1. RbLi6NpO6 (R-3m): r2SCAN+U Np-projected spin moment magnitude from a calculation with spin-orbit coupling 1.73 μB, net spin magnetic moment including spin–orbit interaction 1.88 μB per formula unit
2. GaCr3Te6 (P3m1): r2SCAN+rVV10 elastic constant C11 75.5 GPa, elastic constant C12 34.2 GPa, elastic constant C13 30.3 GPa, elastic constant C33 74.6 GPa, elastic constant C44 17.4 GPa, elastic constant C14 -3.5 GPa
3. MgBe2Se3 (Cc): r2SCAN (remark: signs depend on the cell's orientation) nonlinear optical coefficient d33 -3.31 pm/V, nonlinear optical coefficient d11 3.19 pm/V, nonlinear optical coefficient d12 -2.94 pm/V, nonlinear optical coefficient d32 2.17 pm/V, nonlinear optical coefficient d31 2.14 pm/V, nonlinear optical coefficient d13 -0.22 pm/V
4. SnTe5 (C2/m), 119Sn nuclear gamma resonance (NGR) spectrum: r2SCAN+rVV10 δ(Sn) relative to CaSnO3 or SnO2 1.89 mm/s, Sn quadrupole splitting -0.07 mm/s, electric field gradient (EFG) V_zz at tin nuclei 0.89 ×10²¹ V/m², asymmetry parameter η of the Sn EFG tensor 0.21
5. Ca2BeSi2O7 (P-421m), (100) surface, ending in CaO over SiO: r2SCAN occupied surface-state level above the bulk VBM 0.15 eV, unoccupied surface-state position below the conduction band edge 1.75 eV, scalar surface stress ½ Tr f (positive if tensile) -0.6 N/m
6. Y3Al4 (Immm): r2SCAN d_NN(Al–Al) 2.59 Å, shortest Y–Al bond length 3.09 Å
7. Sc2RhSi3 (Cm): r2SCAN shortest Rh–Si bond length 2.35 Å, shortest Sc–Si bond length 2.81 Å
8. Ba3CaP2N6 (P-3m1): HSE06 calculated energy gap 1.64 eV
9. LaCoO3 (C2/c), (11-1) facet: r2SCAN valence band maximum below the vacuum level 5.43 eV
10. Ca6PtAg5 (Cmmm), (010) facet: r2SCAN electron work function 2.94 eV
11. NaUO2(BO3) (Pbcm), (101) surface, ending in 2 O (out of NaO3) over O (out of OB), B (out of OB), NaO (out of NaO3) and U, from the bulk band edges: r2SCAN valence band maximum below the vacuum level 7.25 eV
12. CuAl2Br8 (C2/m): r2SCAN+rVV10 energy offset ΔE to the next same-spin valence band 0.00 eV
13. Ho3GaO6 (Cmc21): r2SCAN n (E ∥ a) 1.955, index of refraction for b-polarized light 1.952, refractive index for light polarized along the c axis 1.990
14. C26H16N6 (P-1): r2SCAN+rVV10 elastic constant C44 7.9 GPa, elastic constant C55 6.9 GPa, elastic constant C66 7.8 GPa, elastic constant C14 -2.2 GPa, elastic constant C15 1.8 GPa, elastic constant C16 4.2 GPa
15. Hf4InAl (P-6m2): HSE06 lowest optical phonon frequency at Γ (imaginary shown as negative) 64.46 1/cm
16. BaCuAl2 (R-3m): PBEsol (remark: doubtful) ħω_p,ab 5.238 eV, c-axis Drude plasma frequency 3.202 eV
17. ScInY2N4 (C2/m): HISS lowest optical phonon frequency at Γ (imaginary shown as negative) 115.8 1/cm
18. YNb3S6 (P63/mcm), electron carriers: HSE06+SOC peak thermoelectric power factor per relaxation time at 300 K 8.5 ×10¹⁰ W/(m K² s)
19. FeV2Se4 (Cm): r2SCAN electric field gradient (EFG) V_zz at iron nuclei -5.98 ×10²¹ V/m², asymmetry parameter η of the Fe EFG tensor 0.04
20. YNbAl4 (F-43m): r2SCAN mean Bader charge on yttrium atoms 1.42 e, mean Bader charge on niobium atoms 0.15 e, mean Bader charge on aluminum atoms -0.39 e
21. GdPuBr6 (C2): r2SCAN+rVV10 exfoliation energy 9.9 meV/Å², per-atom exfoliation energy 56 meV per atom, monolayer ionization potential 6.09 eV
22. CuMg2GaSe4 (I-42m): r2SCAN abs(C_Q) for Mg 1.65 MHz, highest-frequency Mg NQR line 0.495 MHz, electric field gradient (EFG) V_zz at gallium nuclei 0.57 ×10²¹ V/m², asymmetry parameter η of the Ga EFG tensor 0.00, abs(C_Q) for Ga 2.36 MHz, highest-frequency Ga NQR line 1.18 MHz
23. trigonal Sc2C(0001)/tetragonal BaCu2O2(100) contact: r2SCAN+rVV10 with HSE06 band edges (remark: this method failed a lab check: a barrier's change between two metals on one substrate) Schottky barrier to the conduction band 0.191 eV, Schottky barrier to the valence band 2.39 eV
24. C11b Zr2Pd: r2SCAN V/N 20.0 A^3/atom [measured: volume = 19.87 Å³/atom (diffraction)]
25. PbGe4S2Se3 (R3m): PET-OMat-S (machine-learned potential) lowest optical phonon frequency at Γ (imaginary shown as negative) 31.76 1/cm
26. Rb4NaCuO3 (C2/m): r2SCAN+rVV10 heat of formation -1.14 eV per atom
27. Tl2InPaCl8 (P2/m): r2SCAN+rVV10 shifted to the HSE06 gap refractive index n (λ → ∞) 1.95, high-frequency relative permittivity 3.79, RI at 589 nm 2.06, zero-frequency electronic birefringence Δn(0) 0.124, 589 nm birefringence 0.214, direct absorption edge (α = 1 μm⁻¹) 2.36 eV
28. Pt6GaGe (I-42m), +1.6% biaxial strain in the (001) plane: PBEsol density of states N(E) averaged over approximately E_F ± 0.2 eV 0.521 states/eV per atom, strain energy 4.920 meV per atom, average in-plane normal stress (+ tensile, − compressive) 3.369 GPa
29. MgS0.375Te0.625/InAs0.75Sb0.25 heterostructure (substrate: InAs(110)): HSE06+SOC valence band offset ΔE_v (positive if lower in InAs0.75Sb0.25) -1.341 eV, calculated band gap of MgS0.375Te0.625 2.767 eV, calculated band gap of InAs0.75Sb0.25 0.085 eV
30. Nb2BAs (P63/mmc): r2SCAN interband ε_2 at 0.5 eV 45, interband ε_2 at 0.75 eV 43, interband ε_2 at 1 eV 38, interband ε_2 at 1.25 eV 33, interband ε_2 at 1.5 eV 26, interband ε_2 at 2 eV 15
31. CaRh4P3 (P4/mmm): r2SCAN length of lattice vector a 3.964 Å, lattice parameter c 7.616 Å, mass per unit volume 7.558 g/cm^3, mean nearest-neighbour distance 2.436 Å
32. LaY7O12 (C2/c): HSE06 V/N 15.2 A^3/atom